Simulation summary

r2SCAN+U run on Ni2Fe3V(PO4)6 (R3, rhombohedral) finished: V/N = 12 Å^3/atom
MACE-MPA-0 (machine-learned potential) run on CoAu3 (P4/mmm, tetragonal) (remark: not the ground state) finished: V/N = 16 Å^3/atom
r2SCAN+SOC run on Sn2Sb2Te5 (Cm, monoclinic) finished: V/N = 34 Å^3/atom
r2SCAN+rVV10 run on Th5GeSb4 (I4/m, tetragonal) finished: V/N = 31 Å^3/atom
r2SCAN run on Mg14SnSb (P-6m2, hexagonal) finished: V/N = 23 Å^3/atom
rMS-RPBEl run on KScS2 (P-3m1, trigonal) finished: V/N = 24 Å^3/atom [experiment: KScS2 (R-3m): volume 22.76 Å³/atom (292 K, diffraction)]
r2SCAN+rVV10 run on Cs4Ru2OCl10 (Pbca, orthorhombic) finished: V/N = 29 Å^3/atom [experiment: volume 30.08 Å³/atom (293 K, diffraction)]
mBEEF run on chalcopyrite CdGeAs2 (I-42d) finished: V/N = 25 Å^3/atom